Computed values

compound  space group  case  method  remark  result  measured
Mg6MnS8  Fm-3m  -  DFT-r2SCAN  -  shear modulus G 48 GPa; elastic modulus (E) 117 GPa  -
trigonal PbIr2O6  P-31m  -  DFT-r2SCAN  -  O 2p PDOS per atom integrated over occupied states 4.8; centroid of the occupied O 2p PDOS (EF = 0) -4.48 eV  -
monoclinic Cs3Sr2PaO6  C2/m  -  DFT-r2SCAN  -  distance to the convex hull 0.0 meV/atom; E_coh 5.18 eV/atom; D_calc 6.09 g cm⁻³; SOC-corrected formation energy -2.763 eV/atom  -
Zr6Ta2NbC2N7  R3m  -  DFT-r2SCAN  -  bulk elastic modulus 284 GPa  -
Ca3Mg2In2  -  (001) slab, around 10 Å in thickness, indices relative to the ordered structure's axes, outermost Ca exchanged for Ba  DFT-PBEsol  -  theoretical bandgap 0.00 eV  -
tetragonal BaMg6Ge2  P4/mmm  -  DFT-r2SCAN  -  plasma energy 4.50 eV; vF,rms 8.58 ×10⁵ m/s; electrical resistivity times electron MFP 21.5 ×10⁻¹⁶ Ω m²; lowest free-carrier plasma energy 4.24 eV; ωp,max 4.98 eV; electrical resistivity times electron mean free path (ρ·λ) for transport along the best axis 19.0 ×10⁻¹⁶ Ω m²  -
rhombohedral ordered In0.25Ga0.25Al0.5P  R3m  Si incorporated on the P sublattice (next to 3 Al and 1 Ga), 1 in every 16 substituted  DFT-HSE06  doubtful  M_tot per cell 0.000 μ_B; max. atomic spin moment ms 0.000 μ_B  -
orthorhombic ordered MnGa0.5Al1.5B  Pmmn  -  DFT-r2SCAN  -  highest magnetic moment on any atom 1.24 μ_B; magnetization 0.00 T; unsigned degree of spin polarisation at EF 0.00 %; energy change from FM to the most stable non-FM ordering -50 meV per magnetic atom  -
cubic VMo2Cr  Fm-3m  -  DFT-r2SCAN  -  perceptual lightness L* 83; CIELAB a* (+ red, − green) -3; color parameter b* 3; CIE 1976 a,b chroma 4  -
tetragonal SrNiGe3  I4mm  -  DFT-HSE06  -  formation enthalpy -0.45 eV/atom  -
monoclinic Pb3ZrO8  P2  -  DFT-HSE06  -  theoretical bandgap 2.02 eV  -
hexagonal Fe3Ni13  P-6m2  (10-11) surface plane  DFT-r2SCAN  -  γ_surf 2.41 J/m2  -
rhombohedral CaIn2TiO6  R3  -  DFT-r2SCAN  -  vibrational Helmholtz free energy at 50 K 63 meV/atom; vibrational Helmholtz free energy at 100 K 61 meV/atom; vibrational Helmholtz free energy at 200 K 53 meV/atom; vibrational Helmholtz free energy at 298 K 36 meV/atom; vibrational Helmholtz free energy at 600 K -51 meV/atom; vibrational Helmholtz free energy at 1000 K -223 meV/atom  -
orthorhombic antiperovskite Ca3GeO  Pnma  S incorporated on the O sublattice  the study of a defect (r²SCAN, against HSE06's band edges)  -  mid-gap defect formation energy in the most favourable chemical-potential limit 2.05 eV; formation energy of the defect on its preferred site (Fermi level at midgap, most favourable chemical potentials) 2.05 eV  -
Ca2CdSb2  Pnma  -  DFT-HSE06  -  theoretical direct band gap 0.692 eV  -
monoclinic Mg2Hg4Se5S  Cm  (100)-plane biaxial strain: +1.5%, cell clamped out of plane  DFT-r2SCAN  -  min. optical phonon freq. at Γ (imag. as negative) 23.82 cm-1  -
monoclinic Fe3O2F4  C2  -  DFT-HSE06  -  theoretical min. direct gap 1.34 eV  -
CaGeO3 perovskite  Pnma  Li incorporated on the Ca sublattice, under the most favorable growth conditions for the defect  r²SCAN with HSE06 band edges  -  defect formation energy of the +1 charge state for EF at the valence band edge 1.98 eV; defect formation energy of the 0 charge state for EF at the valence band edge 2.21 eV; defect formation energy of the -1 charge state for EF at the valence band edge 3.12 eV  -
Gd2Zr2O7 pyrochlore  -  -  r²SCANh  -  theoretical min. direct gap 4.54 eV; D_calc 6.87 g cm⁻³; ΔE vs. competing phases 15 meV/atom  -
Cd2SnSiAs4  I-4  (001) surface, ending in half a plane of As over CdSi, from the bulk band edges  r²SCAN+rVV10  -  VBM depth below vacuum 5.38 eV  -
Pbcn CaB2O4(001)/P-4m2 AlInAs2(100) [zincblende (110)] stack  -  -  r²SCAN+rVV10 with HSE06 band edges  -  valence band discontinuity ΔEv (positive if higher in CaB2O4) -3.07 eV; conduction band discontinuity ΔEc (positive if higher in CaB2O4) 2.76 eV  -
rhombohedral Hf3Ru4Sb  R-3m  -  LAK  -  theoretical bandgap 0.00 eV  -
orthorhombic Bi2GeS4  Pnma  -  r²SCAN+rVV10  -  bulk modulus (K) 21.8 GPa  -
CdSnF6  R-3  Cd on Sn's site, in the growth that favours it most  r²SCAN with HSE06 band edges  further charges may be stable  defect formation energy of the -1 charge state for EF at the valence band edge 5.46 eV; defect formation energy of the -2 charge state for EF at the valence band edge 9.68 eV  -
half-Heusler NdPdBi  -  electron transport  DFT-HSE06  -  (PF/τ)_max (300 K) 21 ×10¹⁰ W/(m K² s); (PF/τ)_max (600 K) 51 ×10¹⁰ W/(m K² s); (PF/τ)_max (900 K) 84 ×10¹⁰ W/(m K² s)  -
cubic Ba6Sr2RhPd  Fm-3m  -  DFT-r2SCAN  -  V/N 50.5 Å3/atom  -
cubic Ru2Sb2O7  Fd-3m  -  DFT-r2SCAN  -  shear modulus G 118 GPa; elastic modulus (E) 290 GPa; ν 0.23; D_calc 7.24 g cm⁻³; bulk modulus (K) 181 GPa; A^U 0.00  -
hexagonal Zn2InGaO5  P6_3/mmc  -  GW (G0W0@r²SCAN)  -  theoretical bandgap 3.53 eV  band gap 3.16 eV (powder, diffuse reflectance)
BaTi2F10  C2/c  -  DFT-r2SCAN  -  ratio of bulk to shear moduli (K/G) 2.46; speed of longitudinal sound waves 4.51 km/s; transverse wave speed cT 2.32 km/s; average sound speed v_avg 2.59 km/s; θD 323 K; minimum lattice contribution to the thermal conductivity 0.89 W m-1 K-1  -
tetragonal Lu10CuAu  I4/mmm  +2.4% strain along [001], no Poisson relaxation  DFT-r2SCAN  -  average nearest-neighbor distance 3.197 Å; minimum distance from Au to its nearest neighbors 2.982 Å; longest Au bond length in the first coordination shell 2.982 Å  -
tetragonal BaPdAlSi2  I4mm  -  DFT-r2SCAN  -  min. optical phonon freq. at Γ (imag. as negative) 85.32 cm-1  -
triclinic BaCu(CO3)2  P-1  -  DFT-r2SCAN  -  me* 14.00 m0  -